DFT results

PBEsol gives half-Heusler ZrCoSb a wavenumber of the lowest-lying optical phonon at the Brillouin zone centre (negative if imaginary) of 207.9 cm^-1, a direction-averaged CLTE at 300 K of 7.544 10⁻⁶/K, a Grüneisen γ(300 K) of 1.605, a C_p(300 K) of 70.44 J/(mol K) and a S_298.15 of 89.40 J/(mol K). Experimentally, ZrCoSb (F-43m) has a linear thermal expansion coefficient of 8.8 10⁻⁶/K (polycrystal, 96% dense, 300 to 1073 K, push-rod dilatometer).
PBEsol gives Y3GaN4 [P-4m2] a wavenumber of the lowest-lying optical phonon at the Brillouin zone centre (negative if imaginary) of 89.54 cm^-1, a direction-averaged CLTE at 300 K of 3.426 10⁻⁶/K, a Grüneisen γ(300 K) of 0.608, a C_p(300 K) of 160.08 J/(mol K) and a S_298.15 of 174.00 J/(mol K).
PBEsol predicts that L12 AuCu3 [Pm-3m] has a wavenumber of the lowest-lying optical phonon at the Brillouin zone centre (negative if imaginary) of 125.5 cm^-1, a direction-averaged CLTE at 300 K of 13.54 10⁻⁶/K, a Grüneisen γ(300 K) of 2.278, a C_p(300 K) of 98.52 J/(mol K) and a S_298.15 of 142.00 J/(mol K). When it is measured, the linear thermal expansion coefficient is 15.9 10⁻⁶/K (Cu3Au I, ordered, 293 K), the heat capacity is 24.5 J/(mol K) for Cu0.75Au0.25 (298.15 K, isothermal calorimetry) and the standard entropy is 37.15 J/(mol K) for Cu0.75Au0.25 (S(298.15 K) - S(0) from isothermal calorimetry).
PET-OMAD-S (machine-learned potential) gives LiCu2Zn [No. 225] a wavenumber of the lowest-lying optical phonon at the Brillouin zone centre (negative if imaginary) of 130.6 cm^-1, a direction-averaged CLTE at 300 K of 21.52 10⁻⁶/K, a Grüneisen γ(300 K) of 1.924, a C_p(300 K) of 93.36 J/(mol K) and a S_298.15 of 127.96 J/(mol K).
PBEsol predicts that CuAl2-type Zr2Fe has a wavenumber of the lowest-lying optical phonon at the Brillouin zone centre (negative if imaginary) of 70.16 cm^-1, a direction-averaged CLTE at 300 K of 6.601 10⁻⁶/K, a Grüneisen γ(300 K) of 1.159, a C_p(300 K) of 74.07 J/(mol K) and a S_298.15 of 107.22 J/(mol K).
PET-OMAD-S (machine-learned potential) gives In2AlP2As [I-4m2] a wavenumber of the lowest-lying optical phonon at the Brillouin zone centre (negative if imaginary) of 53.28 cm^-1, a direction-averaged CLTE at 300 K of 4.180 10⁻⁶/K, a Grüneisen γ(300 K) of 0.544, a C_p(300 K) of 135.24 J/(mol K) and a S_298.15 of 186.90 J/(mol K).
PET-OMAD-S (machine-learned potential) predicts that cubic BaCl2 [Fm-3m] has a wavenumber of the lowest-lying optical phonon at the Brillouin zone centre (negative if imaginary) of 122.8 cm^-1, a direction-averaged CLTE at 300 K of 30.95 10⁻⁶/K, a Grüneisen γ(300 K) of 2.346, a C_p(300 K) of 77.46 J/(mol K) and a S_298.15 of 128.07 J/(mol K). When BaCl2 (Pnma) is measured, the heat capacity is 75.14 J/(mol K) and the standard entropy is 126 J/(mol K) (298.15 K).
PBEsol gives AuCd-type MoPt a wavenumber of the lowest-lying optical phonon at the Brillouin zone centre (negative if imaginary) of 97.24 cm^-1, a direction-averaged CLTE at 300 K of 6.524 10⁻⁶/K, a Grüneisen γ(300 K) of 2.235, a C_p(300 K) of 48.74 J/(mol K) and a S_298.15 of 65.28 J/(mol K).
PET-OMAD-S (machine-learned potential) gives PtAs2 [Pa-3] a wavenumber of the lowest-lying optical phonon at the Brillouin zone centre (negative if imaginary) of 98.56 cm^-1, a direction-averaged CLTE at 300 K of 7.784 10⁻⁶/K, a Grüneisen γ(300 K) of 1.534, a C_p(300 K) of 70.50 J/(mol K) and a S_298.15 of 92.64 J/(mol K).
PBEsol predicts that fluorite CdF2 has a wavenumber of the lowest-lying optical phonon at the Brillouin zone centre (negative if imaginary) of 223.3 cm^-1, a direction-averaged CLTE at 300 K of 18.14 10⁻⁶/K, a Grüneisen γ(300 K) of 2.106, a C_p(300 K) of 69.51 J/(mol K) and a S_298.15 of 83.40 J/(mol K). Experimentally, it has a linear thermal expansion coefficient of 22 10⁻⁶/K (fluorite, single crystal, 295 K), a Grüneisen parameter of 2.447 (fluorite, 295 K), a heat capacity of 66 J/(mol K) (298 K) and a standard entropy of 77.4 J/(mol K) (single crystal, 298 K).
PBEsol predicts that Cd2SeTe [No. 160] has a wavenumber of the lowest-lying optical phonon at the Brillouin zone centre (negative if imaginary) of 30.56 cm^-1, a direction-averaged CLTE at 300 K of 5.424 10⁻⁶/K, a Grüneisen γ(300 K) of 0.580, a C_p(300 K) of 97.16 J/(mol K) and a S_298.15 of 180.60 J/(mol K).
PET-OMAD-S (machine-learned potential) predicts that ZnIn2Se4 [No. 82] has a wavenumber of the lowest-lying optical phonon at the Brillouin zone centre (negative if imaginary) of 65.43 cm^-1, a direction-averaged CLTE at 300 K of 6.795 10⁻⁶/K, a Grüneisen γ(300 K) of 0.450, a C_p(300 K) of 167.72 J/(mol K) and a S_298.15 of 281.19 J/(mol K).
PET-OMAD-S (machine-learned potential) predicts that chalcopyrite ZnSiAs2 [No. 122] has a wavenumber of the lowest-lying optical phonon at the Brillouin zone centre (negative if imaginary) of 78.23 cm^-1, a direction-averaged CLTE at 300 K of 5.409 10⁻⁶/K, a Grüneisen γ(300 K) of 0.661, a C_p(300 K) of 90.28 J/(mol K) and a S_298.15 of 120.72 J/(mol K). As measured, it has a standard entropy of 133.9 J/(mol K).
PBEsol gives NbAs [I41md] (at 10 GPa) a wavenumber of the lowest-lying optical phonon at the Brillouin zone centre (negative if imaginary) of 158.9 cm^-1, a direction-averaged CLTE at 300 K of 4.878 10⁻⁶/K, a Grüneisen γ(300 K) of 1.394, a C_p(300 K) of 45.14 J/(mol K) and a S_298.15 of 50.32 J/(mol K). Measurements on NbAs (Weyl semimetal phase, I41md) at ambient pressure find a heat capacity of 46.08 J/(mol K) (single crystal, 300 K, thermal relaxation calorimetry).
PET-OMAD-S (machine-learned potential) gives InGaN2 [No. 166] a wavenumber of the lowest-lying optical phonon at the Brillouin zone centre (negative if imaginary) of 129.5 cm^-1, a direction-averaged CLTE at 300 K of 13.38 10⁻⁶/K, an in-plane (⊥ c) coefficient of linear thermal expansion at 300 K of 17.27 10⁻⁶/K, a linear expansion coefficient α_∥c at 300 K of 5.604 10⁻⁶/K, a Grüneisen γ(300 K) of 2.471 and a C_p(300 K) of 86.36 J/(mol K).
PET-OMAD-S (machine-learned potential) gives hcp Ti a wavenumber of the lowest-lying optical phonon at the Brillouin zone centre (negative if imaginary) of 135.9 cm^-1, a direction-averaged CLTE at 300 K of 3.937 10⁻⁶/K, a Grüneisen γ(300 K) of 0.555, a C_p(300 K) of 23.33 J/(mol K) and a S_298.15 of 30.18 J/(mol K). Experiment gives it a linear thermal expansion coefficient of 8.2 10⁻⁶/K (α, hcp, polycrystal, 293 to 573 K), a Grüneisen parameter of 1.09 (zero-pressure value), a heat capacity of 25 J/(mol K) (at STP) and a standard entropy of 7.334 cal/(mol K) (α, 298 K).
PET-OMAD-S (machine-learned potential) gives 2H-AlN a wavenumber of the lowest-lying optical phonon at the Brillouin zone centre (negative if imaginary) of 224.5 cm^-1, a direction-averaged CLTE at 300 K of 3.371 10⁻⁶/K, an in-plane (⊥ c) coefficient of linear thermal expansion at 300 K of 4.205 10⁻⁶/K, a linear expansion coefficient α_∥c at 300 K of 1.702 10⁻⁶/K, a Grüneisen γ(300 K) of 0.800 and a C_p(300 K) of 30.84 J/(mol K). Experiment gives it a linear thermal expansion coefficient of 4.6 10⁻⁶/K (98% AlN ceramic), a linear thermal expansion coefficient of 5.27 10⁻⁶/K (hexagonal, in the basal plane, 293 to 1073 K), a linear thermal expansion coefficient of 4.2 10⁻⁶/K (along c, 293 to 1073 K) and a heat capacity of 30.2 J/(mol K) (300 K, tabulated as constant-volume specific heat).
PBE predicts that cubic Ca2Si has a wavenumber of the lowest-lying optical phonon at the Brillouin zone centre (negative if imaginary) of 188.5 cm^-1, a direction-averaged CLTE at 300 K of 14.30 10⁻⁶/K, a Grüneisen γ(300 K) of 1.248, a C_p(300 K) of 71.67 J/(mol K) and a S_298.15 of 97.11 J/(mol K).
PET-OMAD-S (machine-learned potential) predicts that NaBiS2 [No. 166] has a wavenumber of the lowest-lying optical phonon at the Brillouin zone centre (negative if imaginary) of 92.83 cm^-1, a direction-averaged CLTE at 300 K of 23.13 10⁻⁶/K, an in-plane (⊥ c) coefficient of linear thermal expansion at 300 K of 17.30 10⁻⁶/K, a linear expansion coefficient α_∥c at 300 K of 34.79 10⁻⁶/K, a Grüneisen γ(300 K) of 1.706 and a C_p(300 K) of 98.52 J/(mol K).
PET-OMAD-S (machine-learned potential) gives scheelite-type PbWO4 [I41/a] a wavenumber of the lowest-lying optical phonon at the Brillouin zone centre (negative if imaginary) of 48.96 cm^-1, a direction-averaged CLTE at 300 K of 15.28 10⁻⁶/K, a Grüneisen γ(300 K) of 1.431, a C_p(300 K) of 121.08 J/(mol K) and a S_298.15 of 168.90 J/(mol K). In the lab, PbWO4 (I41/a) shows a linear thermal expansion coefficient of 10 10⁻⁶/K (single crystal, along a, 293 to 1073 K), a heat capacity of 119.64 J/(mol K) (298 K) and a standard entropy of 168.2 J/(mol K) (298.15 K, evaluated compilation).
PET-OMAD-S (machine-learned potential) gives L12 NbIr3 a wavenumber of the lowest-lying optical phonon at the Brillouin zone centre (negative if imaginary) of 136.4 cm^-1, a direction-averaged CLTE at 300 K of 6.045 10⁻⁶/K, a Grüneisen γ(300 K) of 2.045, a C_p(300 K) of 96.24 J/(mol K) and a S_298.15 of 135.36 J/(mol K).
PBEsol predicts that wurtzite MgSe [P63mc] has a wavenumber of the lowest-lying optical phonon at the Brillouin zone centre (negative if imaginary) of 53.71 cm^-1, a direction-averaged CLTE at 300 K of 4.004 10⁻⁶/K, a Grüneisen γ(300 K) of 0.394, a C_p(300 K) of 46.06 J/(mol K) and a S_298.15 of 66.86 J/(mol K). In experiments on MgSe (phase not stated), the standard entropy is 62.8 J/(mol K) (298 K). In experiments on MgSe (rock salt, Fm-3m), the heat capacity is 47.98 J/(mol K) (298 K).
PBEsol predicts that CdZn2Se3 [No. 119] has a wavenumber of the lowest-lying optical phonon at the Brillouin zone centre (negative if imaginary) of 47.67 cm^-1, a direction-averaged CLTE at 300 K of 6.383 10⁻⁶/K, a Grüneisen γ(300 K) of 0.705, a C_p(300 K) of 143.46 J/(mol K) and a S_298.15 of 231.66 J/(mol K).
PBEsol predicts that YAl2 [No. 227] has a wavenumber of the lowest-lying optical phonon at the Brillouin zone centre (negative if imaginary) of 159.1 cm^-1, a direction-averaged CLTE at 300 K of 11.30 10⁻⁶/K, a Grüneisen γ(300 K) of 1.470, a C_p(300 K) of 70.68 J/(mol K) and a S_298.15 of 84.33 J/(mol K).
PET-OMAD-S (machine-learned potential) predicts that Ga2PSb [No. 115] has a wavenumber of the lowest-lying optical phonon at the Brillouin zone centre (negative if imaginary) of 73.31 cm^-1, a direction-averaged CLTE at 300 K of 8.244 10⁻⁶/K, an in-plane (⊥ c) coefficient of linear thermal expansion at 300 K of 4.418 10⁻⁶/K, a linear expansion coefficient α_∥c at 300 K of 15.90 10⁻⁶/K, a Grüneisen γ(300 K) of 0.955 and a C_p(300 K) of 92.76 J/(mol K).
PBEsol gives Li2IrGa [No. 216] a wavenumber of the lowest-lying optical phonon at the Brillouin zone centre (negative if imaginary) of 175.4 cm^-1, a direction-averaged CLTE at 300 K of 12.42 10⁻⁶/K, a Grüneisen γ(300 K) of 1.430, a C_p(300 K) of 87.76 J/(mol K) and a S_298.15 of 107.00 J/(mol K).
PET-OMAD-S (machine-learned potential) gives LiHF2 [No. 166] a wavenumber of the lowest-lying optical phonon at the Brillouin zone centre (negative if imaginary) of 159.5 cm^-1, a direction-averaged CLTE at 300 K of 37.49 10⁻⁶/K, an in-plane (⊥ c) coefficient of linear thermal expansion at 300 K of 49.97 10⁻⁶/K, a linear expansion coefficient α_∥c at 300 K of 12.53 10⁻⁶/K, a Grüneisen γ(300 K) of 1.559 and a C_p(300 K) of 68.12 J/(mol K). Measurements on it find a heat capacity of 16.77 cal/(mol K) (298 K).
PET-OMAD-S (machine-learned potential) predicts that C15 HfNi2 [No. 227] has a wavenumber of the lowest-lying optical phonon at the Brillouin zone centre (negative if imaginary) of 95.83 cm^-1, a direction-averaged CLTE at 300 K of 11.09 10⁻⁶/K, a Grüneisen γ(300 K) of 1.971, a C_p(300 K) of 71.82 J/(mol K) and a S_298.15 of 104.52 J/(mol K).
PET-OMAD-S (machine-learned potential) gives NbP [No. 109] (3 GPa) a wavenumber of the lowest-lying optical phonon at the Brillouin zone centre (negative if imaginary) of 174.0 cm^-1, a direction-averaged CLTE at 300 K of 6.612 10⁻⁶/K, a Grüneisen γ(300 K) of 1.601, a C_p(300 K) of 43.34 J/(mol K) and a S_298.15 of 44.18 J/(mol K).
PET-OMAD-S (machine-learned potential) gives Ag3Sn [No. 221] a wavenumber of the lowest-lying optical phonon at the Brillouin zone centre (negative if imaginary) of 92.49 cm^-1, a direction-averaged CLTE at 300 K of 17.82 10⁻⁶/K, a Grüneisen γ(300 K) of 2.611, a C_p(300 K) of 101.92 J/(mol K) and a S_298.15 of 186.96 J/(mol K). In the lab, Ag3Sn (Pmmn) shows a linear thermal expansion coefficient of 22.2 10⁻⁶/K (289 to 509 K) and a standard entropy of 187.5 J/(mol K) (298.15 K, solid-state EMF at 327-427 K).
PET-OMAD-S (machine-learned potential) gives TiSiC2 [No. 115] a wavenumber of the lowest-lying optical phonon at the Brillouin zone centre (negative if imaginary) of 133.2 cm^-1, a direction-averaged CLTE at 300 K of 2.066 10⁻⁶/K, a Grüneisen γ(300 K) of 0.494, a C_p(300 K) of 64.92 J/(mol K) and a S_298.15 of 51.68 J/(mol K).
PBEsol predicts that rutile IrO2 (9 GPa) has a wavenumber of the lowest-lying optical phonon at the Brillouin zone centre (negative if imaginary) of 150.6 cm^-1, a direction-averaged CLTE at 300 K of 1.867 10⁻⁶/K, a Grüneisen γ(300 K) of 0.681, a C_p(300 K) of 51.33 J/(mol K) and a S_298.15 of 48.36 J/(mol K). In the lab, IrO2 (P42/mnm) at ambient pressure shows a linear thermal expansion coefficient of 1.7 10⁻⁶/K (along c, 300 K) and a heat capacity of 57.32 J/(mol K) (298 K). In the lab, IrO2 (tetragonal, P42/mnm) at ambient pressure shows a standard entropy of 51 J/(mol K) (298 K).